Calculated properties

Q: What does Boltzmann equation in r²SCAN+rVV10 give for Hg1 Te2 Zn1 (I-42d, no. 122)?
A: The Wigner coherence term as a fraction of the total lattice thermal conductivity at 300 K (r2SCAN, Boltzmann transport) is 8.14 %, the κL,max/κL,min at 300 K (r2SCAN, BTE) is 1.07, the lattice contribution to the thermal conductivity along the least conducting axis at 300 K, calculated by solving the BTE with the r²SCAN functional is 1.05 W/m-K, the average relative linewidth ⟨Γ/ω⟩ at 300 K from the r2SCAN phonon Boltzmann equation is 4.10 % and the r2SCAN BTE lattice thermal conductivity at 300 K, averaged over x, y and z is 1.07 W/m-K.

Q: What does Boltzmann equation in r²SCAN+rVV10 give for La1 Nd1 Te3 (Pnma, no. 62)?
A: The Wigner coherence term as a fraction of the total lattice thermal conductivity at 300 K (r2SCAN, Boltzmann transport) is 9.38 %, the κL,max/κL,min at 300 K (r2SCAN, BTE) is 1.93, the lattice contribution to the thermal conductivity along the least conducting axis at 300 K, calculated by solving the BTE with the r²SCAN functional is 1.12 W/m-K, the average relative linewidth ⟨Γ/ω⟩ at 300 K from the r2SCAN phonon Boltzmann equation is 1.24 % and the direction-averaged lattice thermal conductivity κL at 300 K from dispersion-corrected r2SCAN is 1.64 W/m-K.

Task: estimate the Boltzmann equation in r²SCAN+rVV10 result for Mg1 Se2 Zn1 (P-4m2, no. 115).
Answer: Wigner coherence term as a fraction of the total lattice thermal conductivity at 300 K (r2SCAN, Boltzmann transport) 0.45 %, κL,max/κL,min at 300 K (r2SCAN, BTE) 1.14, lattice contribution to the thermal conductivity along the least conducting axis at 300 K, calculated by solving the BTE with the r²SCAN functional 13.97 W/m-K, average relative linewidth ⟨Γ/ω⟩ at 300 K from the r2SCAN phonon Boltzmann equation 0.74 % and r2SCAN BTE lattice thermal conductivity at 300 K, averaged over x, y and z 15.25 W/m-K

Experiment gives TiCoSb (F-43m) a thermal conductivity of 19 W/(m K) (polycrystal, 295 K).
Task: estimate the Boltzmann equation in r²SCAN result for half-Heusler TiCoSb (F-43m).
Answer: Wigner coherence term as a fraction of the total lattice thermal conductivity at 300 K (r2SCAN, Boltzmann transport) 0.38 %, κL,max/κL,min at 300 K (r2SCAN, BTE) 1.00, lattice contribution to the thermal conductivity along the least conducting axis at 300 K, calculated by solving the BTE with the r²SCAN functional 24.97 W/m-K, average relative linewidth ⟨Γ/ω⟩ at 300 K from the r2SCAN phonon Boltzmann equation 0.39 % and r2SCAN BTE lattice thermal conductivity at 300 K, averaged over x, y and z 24.97 W/m-K

Q: What does Boltzmann equation in r²SCAN+rVV10 give for GaAl4Sb5 (Imm2)?
A: The Wigner coherence term as a fraction of the total lattice thermal conductivity at 300 K (r2SCAN, Boltzmann transport) is 0.46 %, the κL,max/κL,min at 300 K (r2SCAN, BTE) is 1.28, the lattice contribution to the thermal conductivity along the least conducting axis at 300 K, calculated by solving the BTE with the r²SCAN functional is 32.62 W/m-K, the average relative linewidth ⟨Γ/ω⟩ at 300 K from the r2SCAN phonon Boltzmann equation is 0.32 % and the r2SCAN BTE lattice thermal conductivity at 300 K, averaged over x, y and z is 37.02 W/m-K.